{"formula": "SnCl₄·3H₂O", "sg": "P2₁/c", "xc": "r2SCAN+rVV10", "calculated smallest direct gap including spin–orbit coupling (SOC) [eV]": 3.97}
{"formula": "SrPb5Te6", "sg": "C2/m", "xc": "r2SCAN+rVV10", "calculated smallest direct gap including spin–orbit coupling (SOC) [eV]": 0.56}
{"formula": "LiCaPaF8", "sg": "I-4", "xc": "r²SCAN", "calculated smallest direct gap including spin–orbit coupling (SOC) [eV]": 4.44}
{"formula": "ZnSnAsP", "sg": "I2₁2₁2₁", "xc": "r²SCAN", "calculated smallest direct gap including spin–orbit coupling (SOC) [eV]": 0.70}
{"formula": "Li₃Tl₃MgCl₈", "sg": "R3̄m", "xc": "r2SCAN+rVV10", "calculated smallest direct gap including spin–orbit coupling (SOC) [eV]": 2.76}
{"formula": "beta-BiB₃O₆", "xc": "r²SCAN", "calculated smallest direct gap including spin–orbit coupling (SOC) [eV]": 3.85}
{"formula": "KTaI₆", "sg": "F4̄3m", "xc": "r2SCAN+rVV10", "calculated smallest direct gap including spin–orbit coupling (SOC) [eV]": 0.80}
{"formula": "MgCdTe2", "sg": "Pm", "xc": "r2SCAN+rVV10", "calculated smallest direct gap including spin–orbit coupling (SOC) [eV]": 1.49}
{"formula": "Pb₃TiO₆", "sg": "Cmc2₁", "xc": "r²SCAN", "calculated smallest direct gap including spin–orbit coupling (SOC) [eV]": 1.51}
{"formula": "NbSb₃O₈", "sg": "Pc", "xc": "r²SCAN", "calculated smallest direct gap including spin–orbit coupling (SOC) [eV]": 2.73}
{"formula": "Y₄Te₃Se₄", "sg": "C2/m", "xc": "r2SCAN+rVV10", "calculated smallest direct gap including spin–orbit coupling (SOC) [eV]": 1.63}
{"formula": "polar orthorhombic HfO₂", "sg": "Pca2₁", "xc": "r²SCAN", "calculated smallest direct gap including spin–orbit coupling (SOC) [eV]": 5.15, "experiment": "HfO2 (monoclinic, P21/c): smallest direct gap = 5.61 eV (powder, 300 K, diffuse reflectance)"}